When tetragonal NiPtTeO6 (P42nm) is calculated with r2SCAN+U, the calculated minimum direct band gap is 1.02 eV and the calculated SOC-corrected band gap is 1.05 eV. When the vacancy–Mg complex (V_Al–Mg_Al) in rhombohedral perovskite lanthanum aluminate is calculated with r2SCAN (remark: the host may rearrange around v_Al(-1); a level of Mg_Al–v_Al may be missing), the complex binding energy (positive if bound) for Mg_Al^{-} + V_Al^{-} ⇌ (Mg_Al–V_Al)^{2-} is 0.23 eV. We ran r2SCAN on trigonal LaMgAuP2 (P3m1) (at a temperature of 300 K) and found that its lattice component of thermal conductivity (κ_l) is 1.7 W/m·K, its isotopically pure lattice thermal conductivity is 1.7 W/m·K, its lattice thermal conductivity κ_L for 100 nm grains is 1.2 W/m·K, its lattice thermal diffusivity (D_lat) is 0.96 mm²/s, its constant-volume volumetric heat capacity ρc_v is 1.76 MJ/(m³ K) and its anharmonic phonon linewidth as a percentage of phonon frequency (weighted by heat capacity) is 5.3. When monoclinic BiInGeO5 (C2/c) is calculated with r2SCAN, the hole effective mass at 3° from the normal to the bc plane is 1.9 mₑ, the hole effective mass along [010] is 3.5 mₑ and the valence-band hole effective mass at an angle of 3° to c is 3.5 mₑ. When trigonal BiGaTeO6 (P-31c) is calculated with r2SCAN, the ΔE_f is -1.49 eV atom⁻¹. We ran r2SCAN+rVV10 on rhombohedral PrHBrCl (R3m) and found that its mean atomic volume is 23.2 Å³/atom. We ran r2SCAN+U on monoclinic Na3CeY2O6 (C2/m) and found that its electron DOS mass m_de is 1.5 mₑ, its effective conduction band density of states (300 K) is 4.6e+19 cm⁻³, its gap to the next-higher conduction band in the same spin channel is 0.23 eV, its energy offset to the CBM of the other spin channel is 0.07 eV, its density of states effective mass of holes is 24 mₑ and its effective DOS N_v (T = 300 K) is 2.9e+21 cm⁻³. When holes in Y2O2(O2) (C2/m) is calculated with r2SCAN + SOC, the Seebeck coefficient (1e+18 cm⁻³ doping, 900 K) is 851 μV K⁻¹, the Seebeck coefficient (1e+19 cm⁻³ doping, 900 K) is 653 μV K⁻¹, the Seebeck coefficient (1e+20 cm⁻³ doping, 900 K) is 455 μV K⁻¹ and the Seebeck coefficient (1e+21 cm⁻³ doping, 900 K) is 259 μV K⁻¹. When trigonal KNpF6 (P-31c) is calculated with r2SCAN, the net magnetization is 0.15 T. We ran HSE06 on orthorhombic KCoF4 (Cmcm) and found that its calculated band gap E_g is 4.36 eV. We ran G₀W₀@r2SCAN, with the vacuum from r2SCAN on rhombohedral Sr6YGa(BO3)6(3-2-12) (R-3) (remark: about 0.3 eV more on a face of like energy) and found that its depth of the G0W0 quasiparticle conduction band edge below the vacuum level is 0.37 eV and its surface G₀W₀ ionization energy (IE) of the lowest-energy facet is 8.02 eV. We ran r2SCAN on orthorhombic Ti6Ru5Ir (Immm) and found that its ratio of absorption cross-section to particle volume for a small sphere suspended in water at wavelengths of 400 to 700 nm is 6.6 μm²/μm³ and its ratio of absorption cross-section to particle volume for a small sphere suspended in water at wavelengths of 700 to 1350 nm is 3.1 μm²/μm³. When hexagonal WC (P-6m2) (+0.8% uniaxial strain along [0001]) is calculated with rev-vdW-DF2 (remark: without LO-TO splitting), the maximum zone-center phonon frequency (no LO-TO splitting) is 606 cm⁻¹. When FeB-type hafnium monosilicide(100) (Hf-terminated, with Si beneath) is calculated with r2SCAN, the surface energy γ is 2.61 J/m^2. When Na6MgF8 (Fm-3m) is calculated with r2SCAN shifted to the HSE06 gap, the long-wavelength refractive index is 1.31, the ε_∞ is 1.73, the refractive index at 589 nm is 1.32, the Abbe value is 110, the direct-transition absorption onset at α = 1 × 10⁴ cm⁻¹ is 8.74 eV and the calculated excess of the optical onset over the energy gap is 0.00 eV. When monoclinic HgCdO2 (C2/m) is calculated with r2SCAN (remark: without LO-TO splitting), the maximum zone-center phonon frequency (no LO-TO splitting) is 640 cm⁻¹. We ran HSE06 on LaTi3 (P-6m2) and found that its frequency of the lowest Γ-point optical mode (negative values denote imaginary frequencies) is 48.70 cm⁻¹. When hexagonal SrZnSn (P63/mmc) is calculated with r2SCAN, the fraction of incident sunlight absorbed by an opaque specimen is 50 %, the visible light transmission (VLT) through a 10 nm film is 24 %, the width of the hyperbolic frequency range is 0.00 eV and the average interband dielectric loss factor ε″ over the 800–2500 nm band is 11. We ran LDA (VWN) on tetragonal CePtPO (P4/nmm) and found that its DOS near E_F (about ±0.2 eV) is 1.253 states/eV per atom. We ran r2SCAN on tetragonal HoPt2Si2 (P4/nmm) and found that its plasma frequency is 5.03 eV, its v_F,rms is 6.11 ×10⁵ m/s, its interconnect figure of merit ρλ is 12.4 ×10⁻¹⁶ Ω m², its minimum plasma energy ħω_p is 4.03 eV, its largest intraband plasma frequency is 5.46 eV and its resistivity scaling figure of merit ρλ for the best axis is 10.5 ×10⁻¹⁶ Ω m². When monoclinic BaIr2P2 (C2/c) is calculated with r2SCAN, the electric field gradient V_zz at Ba is -3.77 ×10²¹ V/m², the η_Q(Ba) is 0.83, the magnitude of e²qQ/h at the Ba site is 21.5 MHz, the highest nuclear quadrupole resonance frequency of barium is 11.9 MHz, the electric field gradient V_zz at P is -3.23 ×10²¹ V/m² and the η_Q(P) is 0.54. We ran r2SCAN on a neutral vacancy on the Ag sublattice (V_Ag) in monoclinic Ag2Pt3HfSe6 (Cm) and found that its change in total supercell magnetisation on introducing a vacancy is 0.00 μB. We ran r2SCAN on tetragonal Mn2Fe(110) (I4/mmm) and found that its work function is 4.36 eV. When rhombohedral Ca2Ni7(10-11) (R-3m) (Ni-terminated, with Ca beneath) is calculated with r2SCAN, the work function is 3.54 eV. We ran r2SCAN on triclinic Sr2MoO5 (P1) and found that its calculated band gap of the nonpolar reference structure is 2.18 eV. We ran r2SCAN+rVV10 on NbAs(103) (I41md) deposited on Ni3B(011) (Pnma) and found that its ideal work of separation is 3.11 J/m^2, its shortest interatomic distance across the interface is 2.22 Å and its work function of NbAs minus that of Ni3B is 0.01 eV. We ran r2SCAN on FePd2Pt (P4/mmm) and found that its ρλ product along the least favorable axis is 19.3 ×10⁻¹⁶ Ω m² and its spin polarization of the current is 12 %. We ran r2SCAN on W5Si3-type Cr5Si3 and found that its mean atomic volume is 12.2 Å³/atom. As measured, Cr5Si3 (I4/mcm) has a volume of 12.18 Å³/atom (diffraction). We ran r2SCAN + SOC on cubic MnPt6Cu (Fm-3m) and found that its anisotropy constant K is -1.30 MJ/m³ and its magneto-crystalline anisotropy energy E_MCA is -0.96 meV per magnetic atom. When triclinic Cr(NH3)2HP2O7·3H2O (P-1) is calculated with r2SCAN+U+rVV10, the stiffness coefficient c11 is 46.9 GPa, the stiffness coefficient c12 is 14.1 GPa, the stiffness coefficient c13 is 18.9 GPa, the stiffness coefficient c22 is 49.8 GPa, the stiffness coefficient c23 is 15.9 GPa and the stiffness coefficient c33 is 43.7 GPa. We ran r2SCAN + SOC on n-type conduction in monoclinic strontium metaniobate (SrNb2O6) (C2/m) and found that its Seebeck coefficient (1e+18 cm⁻³ doping, 600 K) is -666 μV K⁻¹, its Seebeck coefficient (1e+19 cm⁻³ doping, 600 K) is -468 μV K⁻¹, its Seebeck coefficient (1e+20 cm⁻³ doping, 600 K) is -275 μV K⁻¹ and its Seebeck coefficient (1e+21 cm⁻³ doping, 600 K) is -119 μV K⁻¹. We ran r2SCAN on orthorhombic Ce2HfGeN5 (Cmc21) and found that its E above hull is 12 meV/atom, its atomization energy per atom is 6.03 eV atom⁻¹ and its density is 8.50 g/cm3.